* Al₉MgMn in P6₃/mmc: r2SCAN meta-GGA average volume per atom 18 A^3/atom
* BrF₂GeRb in P2₁/m: r2SCAN+rVV10 average volume per atom 25 A^3/atom
* GaI₄K₂Na in P2/m: HSE03 average volume per atom 41 A^3/atom
* Ru2ZrSn in Fm-3m: r2SCAN meta-GGA average volume per atom 17 A^3/atom
* YSc4Se6 in Cmcm: r2SCAN meta-GGA average volume per atom 22 A^3/atom
* GaAlP2 in R3m: PET-OMat-S (machine-learned potential) average volume per atom 21 A^3/atom
* Fe4Pt in I4/mmm: r2SCAN meta-GGA average volume per atom 13 A^3/atom
* CaMoSe4 in I41/a: PET-OMat-S (machine-learned potential) average volume per atom 28 A^3/atom
* Ir₃MnZr₂ in R3̄m: r2SCAN meta-GGA average volume per atom 16 A^3/atom
* Sc2SeS in R3m: r2SCAN+rVV10 average volume per atom 19 A^3/atom
* Ga2Sn2S5 in Pna21: r2SCAN meta-GGA average volume per atom 24 A^3/atom; vs lab value: volume 23.33 Å³/atom (diffraction)
* Mo₂V₂W₃ in C2/m: r2SCAN meta-GGA average volume per atom 15 A^3/atom
* N₅Ti₃Y in Pbcm: r2SCAN meta-GGA average volume per atom 11 A^3/atom
* MoTaV₆ in P4/mmm: PET-OMAD-S (machine-learned potential) average volume per atom 14 A^3/atom
* C14H6Br2O2 in P-1, at 2 GPa: rVV10 average volume per atom 10 A^3/atom; vs lab value: C14H6Br2O2 (P-1) at ambient pressure: volume 11.91 Å³/atom (100 K, diffraction)
* FeMoSr in Cmcm: r2SCAN meta-GGA average volume per atom 28 A^3/atom
* NaY2AgSe4 in P2/m, at 2 GPa: PET-OMAD-S+D3(BJ) (machine-learned potential) average volume per atom 22 A^3/atom
* δ-tungsten mononitride in P6̄m2: r2SCAN meta-GGA average volume per atom 10 A^3/atom; vs lab value: volume 10.23 Å³/atom (diffraction)
* CGaTi₃ in Cmcm: HSE06 hybrid DFT average volume per atom 14 A^3/atom
* Ag₉Mg₂Sn in P4/mmm: r2SCAN meta-GGA average volume per atom 18 A^3/atom
* AgAu₄Ga₃Sr₂ in P4̄m2: r2SCAN meta-GGA average volume per atom 22 A^3/atom
* IrNb in Pmma: DFT (PBEsol) average volume per atom 16 A^3/atom; vs lab value: IrNb (P4/mmm): volume 15.68 Å³/atom (diffraction)
* AgP₂ (silver diphosphide) in P2₁/c: r2SCAN meta-GGA average volume per atom 19 A^3/atom; vs lab value: volume 18.76 Å³/atom (diffraction)
* ZnCrO₄ (zinc chromate) in Cmcm: r2SCAN meta-GGA average volume per atom 12 A^3/atom
* AsFeO₆V in P4₂nm: r2SCAN+U average volume per atom 10 A^3/atom
* Ti2RuSi in Cmc21: r2SCAN meta-GGA average volume per atom 15 A^3/atom
* Ag2MgSiS4 in I-42m: r2SCAN meta-GGA average volume per atom 22 A^3/atom
* C₉H₃Cl₃N₄O₅ in P2₁: r2SCAN+rVV10 average volume per atom 13 A^3/atom; vs lab value: volume 13.27 Å³/atom (120 K, diffraction)
* P₁₂Rh₁₉Sr₅ in P6̄2m: r2SCAN meta-GGA average volume per atom 15 A^3/atom
* In₂OY₄ in P2₁/m: SevenNet-l3i5 (machine-learned potential) average volume per atom 27 A^3/atom
* Ga₂Li₂SeTe₃ in C2: AM05 average volume per atom 28 A^3/atom
* PtSi₂ in Fm3̄m: HISS average volume per atom 16 A^3/atom